Computed values

r²SCAN run on Al2Y6N (No. 225) (remark: doubtful: two programs disagree under PBEsol) finished: electron-phonon coupling constant λ = 0.721
PBEsol run on K2ZnSiS4 (I-4) finished: lowest optical phonon at the zone centre (negative if imaginary) = 66.31 cm⁻¹, mean electronic relative permittivity = 4.515, long-wavelength refractive index (mean over directions) = 2.125, birefringence (extraordinary less ordinary index) = -0.082
r²SCAN+U run on FeBaK2O4 (No. 82) finished: mean electron effective mass = 6.00 m_e
r²SCAN run on SnNiCoMg (No. 216) finished: bulk modulus = 119 GPa
HSE06 run on AlPt2V (No. 225) finished: density of states within about 0.2 eV of the Fermi level = 0.396 states/eV per atom, spin polarisation near the Fermi level = 14.86 %, largest spin moment on one atom = 2.009 μB
r²SCAN run on Sc4PdCu3 (P4/mmm) finished: shear modulus = 42.5 GPa, Young's modulus = 112 GPa, Poisson ratio = 0.32, density = 5.76 g/cm³, hydrostatic bulk modulus = 101 GPa, universal anisotropy index = 0.16
r²SCAN run on GaZnF5 (No. 71), +3% uniaxial strain along [100], other dimensions held (remark: doubtful: two programs disagree under PBEsol) finished: energy relative to the unstrained cell = 7.007 meV/atom
HSE06 run on CrV5P6O24 (No. 1) finished: sizes of the largest moments within atomic spheres (Cr) = 2.40 μB, sizes of the largest moments within atomic spheres (V) = 1.58 μB
PBE0 run on antifluorite disodium telluride finished: lattice constant a = 7.279 Å; vs experiment: a = 7.314 Å (diffraction)
r²SCAN+U and HSE06 run on G-type cerium pyrosilicate finished: static dielectric constant = 13.0
r²SCAN run on Ga3NiZr2 (No. 8) finished: elastic constant (C46) = -2.6 GPa
r²SCAN run on Pd5Mg4Ca (No. 123) finished: permittivity at 633 nm (ε1) = -11, permittivity at 633 nm (ε2) = 10
r²SCAN+rVV10 run on WC(10-10) (P-6m2) with a PdSb2(100) (Pa-3) overlayer finished: work of separation = 1.91 J/m², shortest distance across = 2.14 Å, contact potential = -0.77 eV
r²SCAN run on Sc4SiTe3 (No. 166), (01-15) surface finished: surface energy = 0.66 J/m2
BLYP run on FeSO4 (Pnma) finished: volume = 12.8 Å³/atom; vs experiment: volume = 11.81 Å³/atom (293 K, diffraction)
HSE06 run on C16H14CaN2O4 (No. 15), (11-1) surface, outermost layer O (out of COH2), subsurface H, half a plane of H, CH2 (out of COH2) and C3OH, from the bulk band edges finished: surface electron affinity = 2.61 eV
r²SCAN run on In4ScCaO8 (No. 160) finished: resistivity times mean free path along worst axis = 46.4 ×10⁻¹⁶ Ω m²
HSE06 run on Sn3CuAg11Sb (No. 25), neutral native Ag interstitial (Ag_i), 32-atom cell finished: density of states within about 0.4 eV of the Fermi level = 0.212 states/eV per atom
r²SCAN+rVV10 run on InNaGeS4 (No. 63) finished: field gradient Vzz (Na) = -0.63 ×10²¹ V/m², field gradient's asymmetry (Na) = 0.63, quadrupole coupling size (Na) = 1.57 MHz, highest NQR line (Na) = 0.838 MHz, field gradient Vzz (In) = 6.65 ×10²¹ V/m², field gradient's asymmetry (In) = 0.08
r²SCAN shifted to the HSE06 gap run on FeNiLa3S7 (No. 173) finished: refractive index at 589 nm (across c) = 2.86, refractive index at 589 nm (along c) = 2.90
r²SCAN run on GaAgSc3 (No. 63) finished: field gradient Vzz (Ag) = -3.15 ×10²¹ V/m², field gradient's asymmetry (Ag) = 0.03, field gradient Vzz (Ga) = -0.20 ×10²¹ V/m², field gradient's asymmetry (Ga) = 0.73, quadrupole coupling size (Ga) = 0.838 MHz, highest NQR line (Ga) = 0.455 MHz
DD-RSH-CAM run on ferroelectric LiTaO3 (R3c), interstitial F finished: transition level above valence band (+3/+2) = 2.26 eV, transition level below conduction band (+3/+2) = 4.43 eV, transition level above valence band (+2/+1) = 2.31 eV, transition level below conduction band (+2/+1) = 4.37 eV, transition level above valence band (+1/-1) = 3.29 eV, transition level below conduction band (+1/-1) = 3.39 eV
r²SCAN run on Zn8Pt3 (No. 12) finished: plasma frequency = 5.87 eV, rms Fermi velocity = 9.06 ×10⁵ m/s, resistivity times mean free path = 13.5 ×10⁻¹⁶ Ω m², lowest plasma frequency = 4.64 eV, highest plasma frequency = 6.46 eV, resistivity times mean free path along best axis = 11.2 ×10⁻¹⁶ Ω m²
r²SCAN with HSE06 band edges run on Sr3BO3P (No. 194), O on the P site (O_P), in the growth that favours it most finished: formation energy with Fermi level in mid gap = 2.15 eV